| Crystal | Symmetry | System | experiment | Functional | Result |
|---|---|---|---|---|---|
| NbPt2 | Fd-3m | - | - | rSCAN | density of states within about 0.2 eV of the Fermi level 1.170 states/eV per atom |
| tetragonal Fe₂Cu₃ | I4/mmm | - | - | BLYP | density of states within about 0.2 eV of the Fermi level 0.740 states/eV per atom; spin polarisation near the Fermi level -58.35 %; largest spin moment on one atom 2.657 μB |
| rhombohedral Mg₂Pd₃In | R3̄m | - | - | r2SCAN+D3(BJ)-ATM | density of states within about 0.2 eV of the Fermi level 0.331 states/eV per atom |
| tetragonal RhPd | I4₁/amd | +2% axial strain in the [001] direction | - | r2SCAN | density of states within about 0.2 eV of the Fermi level 1.685 states/eV per atom; mean Fermi velocity 3.062 10⁵ m/s; energy relative to the unstrained cell 3.568 meV/atom; uniaxial stress, positive in tension 3.932 GPa |
| SnSi7C2 | Cm | +1.6% biaxial strain in the (001) plane | - | LDA | density of states within about 0.2 eV of the Fermi level 0.043 states/eV per atom |
| C40 tantalum disilicide | P6₄22 | +2% uniaxial deformation along [112̄0], cell otherwise fixed | - | r2SCAN | density of states within about 0.2 eV of the Fermi level 0.323 states/eV per atom; energy relative to the unstrained cell 6.631 meV/atom; uniaxial stress, positive in tension 7.205 GPa |
| rock-salt cadmium oxide | - | under biaxial strain of -0.8% in the (001) plane | - | PBEsol | density of states within about 0.2 eV of the Fermi level 0.194 states/eV per atom; mean Fermi velocity 2.338 10⁵ m/s; energy relative to the unstrained cell 1.176 meV/atom; mean in-plane stress, positive in tension -1.766 GPa |
| tetragonal ZrIr₂In | I4/mmm | (100)-oriented surface, slab thickness = 8.6 Å | - | vdW-DF-C09 | density of states within about 0.2 eV of the Fermi level 0.466 states/eV per atom |
| hexagonal Ti₄PbSiN₂ | P6̄m2 | - | - | WC | density of states within about 0.2 eV of the Fermi level 0.683 states/eV per atom |
| orthorhombic Cd₂Ag₃ | Immm | - | - | optB88-vdW | density of states within about 0.2 eV of the Fermi level 0.275 states/eV per atom |
| orthorhombic Ta₃W | Immm | - | - | r2SCAN | density of states within about 0.2 eV of the Fermi level 0.881 states/eV per atom; mean Fermi velocity 5.181 10⁵ m/s; Drude plasma energy (mean over directions) 6.926 eV; resistivity times mean free path, ρλ (mean over directions) 6.520 10⁻¹⁶ Ω m² |
| hexagonal WVS₂Se₂ | P6̄m2 | - | - | r2SCAN+D3(BJ) | density of states within about 0.2 eV of the Fermi level 0.282 states/eV per atom; spin polarisation near the Fermi level -43.08 %; shear modulus (Hill average) 35.67 GPa; Young's modulus (Hill average) 86.33 GPa; elastic constant C11 185.1 GPa; elastic constant C12 34.22 GPa |
| δ-Pd₂Al₃ | - | - | - | LDA | density of states within about 0.2 eV of the Fermi level 0.227 states/eV per atom |
| trigonal LiNaHgF₆ | P312 | - | - | WC | density of states within about 0.2 eV of the Fermi level 0.888 states/eV per atom |
| tetragonal Ti₃Cu₄ | I4/mmm | under biaxial strain of +2% in the (001) plane | unstrained Ti3Cu4 (I4/mmm): ordered moment = 0.17 μB (single crystal, for Ti, 5 K, single-crystal neutron diffraction) | r2SCAN | density of states within about 0.2 eV of the Fermi level 0.400 states/eV per atom; spin polarisation near the Fermi level -7.14 %; largest spin moment on one atom 0.367 μB; energy relative to the unstrained cell 7.264 meV/atom; mean in-plane stress, positive in tension 4.338 GPa |
| hexagonal Pd₃Fe | P6₃/mmc | - | Pd3Fe (ordered AuCu3 type, Pm-3m): ordered moment = 2.73 μB (for Fe) | PBEsol+SOC | density of states within about 0.2 eV of the Fermi level 0.684 states/eV per atom; largest spin moment on one atom 3.244 μB; largest orbital moment on one atom, in size 0.066 μB |